{"compound": "PtRhO4", "space_group": "P2/m", "system": "(20-1) surface", "method": "DFT (r2SCAN)", "surface energy σ [J/m2]": 1.6}
{"compound": "Hf2 S3 Se1", "space_group": "P3̄m1", "system": "evaluated at temperature T = 600 K", "method": "r2SCAN+rVV10", "median group velocity vg of the heat carriers in the direction of maximum thermal conductivity [km s⁻¹]": 2.4, "median phonon scattering time for heat-carrying modes in the direction of best heat conduction [ps]": 14}
{"compound": "33R-SiC", "space_group": "R3m", "system": "evaluated at temperature T = 600 K", "method": "DFT (r2SCAN)", "median mean free path of heat-carrying phonons [nm]": 100, "thermal-conductivity-weighted median phonon group velocity [km s⁻¹]": 6.9, "κ-weighted median phonon relaxation time [ps]": 15}
{"compound": "Se2 Sn1", "space_group": "Fd3̄m", "method": "HSE06+SOC", "intrinsic Seebeck coefficient at 600 K with DOS scattering [uV/K]": -761, "intrinsic Seebeck coefficient at 900 K with DOS scattering [uV/K]": -520}
{"compound": "Al5 P4 Sb1", "space_group": "R3m", "method": "DFT (PBEsol)", "c33 [GPa]": 151.6, "c44 [GPa]": 34.20, "Poisson's ratio (Hill)": 0.288, "empirical Vickers hardness estimate [GPa]": 5.675, "longitudinal sound speed in the polycrystalline material [km s⁻¹]": 6.635, "polycrystalline transverse sound velocity [km s⁻¹]": 3.618}
{"compound": "N1 Rh1 Ti2", "space_group": "R3̄m", "method": "DFT (r2SCAN)", "second-order elastic constant C11 [GPa]": 406, "second-order elastic constant C12 [GPa]": 118, "second-order elastic constant C13 [GPa]": 142, "second-order elastic constant C33 [GPa]": 422, "second-order elastic constant C44 [GPa]": 50.6, "second-order elastic constant C14 [GPa]": 43.0}
{"compound": "amorphous Si42N32H26 at 2.024 g/cm³", "method": "r2SCAN+rVV10", "remark": "a learned potential made the glass", "harmonic cV at 100 K [J/g·K]": 0.246, "harmonic cV at 150 K [J/g·K]": 0.415, "harmonic cV at 200 K [J/g·K]": 0.569, "harmonic cV at 250 K [J/g·K]": 0.703, "harmonic cV at room temperature [J/g·K]": 0.816, "harmonic cV at 400 K [J/g·K]": 0.986}
{"compound": "Ba3 Fe1 O5", "space_group": "Fmmm", "method": "hybrid DFT (HSE06)", "maximum absolute site-projected moment within Fe spheres [μB]": 3.07, "maximum absolute site-projected moment within O spheres [μB]": 0.20}
{"compound": "TiNiPtGa", "space_group": "F-43m", "method": "DFT (r2SCAN)", "imaginary part of the dielectric constant due to interband transitions at 0.5 eV": 35, "imaginary part of the dielectric constant due to interband transitions at 0.75 eV": 51, "imaginary part of the dielectric constant due to interband transitions at 1 eV": 24, "imaginary part of the dielectric constant due to interband transitions at 1.25 eV": 13, "imaginary part of the dielectric constant due to interband transitions at 1.5 eV": 17, "imaginary part of the dielectric constant due to interband transitions at 2 eV": 19}
{"compound": "Cl4 Cs2 F2 Re1", "space_group": "C2/m", "method": "r2SCAN+rVV10", "E_hull [meV/atom]": 42, "atomization energy per atom [eV per atom]": 3.89, "D_calc [g/cm³]": 4.49, "SOC-corrected formation energy [eV per atom]": -2.040}
{"compound": "Cs2PuCl6", "space_group": "Fm-3m", "measured": "Cs2PuCl6 (P-3m1): volume 32.26 Å³/atom (diffraction)", "method": "r2SCAN+U", "volume per atom [Å^3/atom]": 34}
{"compound": "Au1 V1 Zr2", "space_group": "P4/mmm", "method": "DFT (r2SCAN)", "CIELAB lightness L*": 77, "color coordinate a*": 1, "CIE b*": 6, "colour coordinate C* (CIELAB)": 6}
{"compound": "Ca5 In1 Si2", "space_group": "I4/mcm", "method": "DFT (r2SCAN)", "zz component of the Si electric-field-gradient tensor in its principal axis system [×10²¹ V/m²]": 2.57, "EFG asymmetry parameter η at the Si site": 0.91}
{"compound": "C₁₂H₁₆CoN₆O₂S₂", "space_group": "P1̄", "method": "r2SCAN+rVV10", "me* [m₀]": 22.00}
{"compound": "P1 Pt1 Sc1", "space_group": "Pnma", "method": "HSE06+SOC", "intrinsic carrier density at room temperature [cm⁻³]": 1.1e+20, "intrinsic carrier density at 600 K [cm⁻³]": 1.4e+20, "intrinsic carrier density at 900 K [cm⁻³]": 1.8e+20}
{"compound": "Ca1 Mn1 O3", "space_group": "Pnma", "method": "r2SCAN+U", "remark": "without LO-TO splitting", "highest Γ-point phonon frequency [1/cm]": 764}
{"compound": "non-crystalline Ni₅₂W₃₆N₁₂", "method": "DFT (r2SCAN)", "remark": "a learned potential made the glass", "Kubo-Greenwood resistivity at room temperature [μΩ·cm]": 162}
{"compound": "BaMgAu2", "space_group": "R-3m", "method": "MACE-MPA-0 (machine-learned potential)", "lowest optical phonon frequency at Γ (imaginary shown as negative) [1/cm]": 59.47}
{"compound": "K2 S3", "space_group": "Cmc2₁", "method": "HSE12", "calculated energy gap [eV]": 2.8}
{"compound": "P2 Sr3", "space_group": "P3̄m1", "measured": "P2 Sr3 (phase not stated): density 2.68 g/cm³", "method": "r2SCAN+rVV10", "modulus of rigidity [GPa]": 17.2, "modulus of elasticity [GPa]": 44.6, "Poisson coefficient": 0.29, "D_calc [g/cm³]": 3.55, "bulk modulus of elasticity [GPa]": 28.7, "AU": 5.5}
{"compound": "Au2 Co1 Mo2 Te5", "space_group": "P2₁/m", "method": "r2SCAN+rVV10", "energy relative to competing phases [meV/atom]": 136, "atomization energy per atom [eV per atom]": 3.79, "total density of states (TDOS) at EF [per eV per atom]": 0.28}
{"compound": "Cu1 In1 Mg1 Ti1", "space_group": "P4mm", "method": "hybrid DFT (HSE06)", "calculated energy gap [eV]": 0.0}
{"compound": "Al9 Mo2 Ti1", "space_group": "Fmmm", "method": "DFT (PBEsol)", "remark": "without LO-TO splitting", "highest Γ-point phonon frequency [1/cm]": 406}
{"compound": "YCuSeS", "space_group": "P3m1", "method": "DFT (r2SCAN)", "frequency of the highest phonon mode [1/cm]": 345, "maximum ωLO(Γ) [1/cm]": 345, "⟨ωph⟩ [1/cm]": 162, "θD (from mean phonon frequency) [K]": 311, "largest frequency gap in the phonon band structure [1/cm]": 30, "vibrational zero-point energy [meV/atom]": 30.2}